crystal, symmetry, case, theory, remark, largest on-site spin moment [μ_B], lab value
Rb4RuO4, C2/m, -, HSE06, -, 1.367, -
Ti2VSSe5, P3m1, at the lattice parameters of Hf2VSSe5, sX-LDA, -, 2.126, -
MnC2N2S2, P-1, -, MS1, -, 4.423, "MnC2N2S2 (C2/m): ordered moment 4.02 μB (for Mn, at 1.5 K, by neutron diffraction, on a powder)"
MgCeNi4, F-43m, -, PBEsol, "doubtful: the moment doesn't fit the electron count, so bands are partly filled on this k-mesh", 0.058, -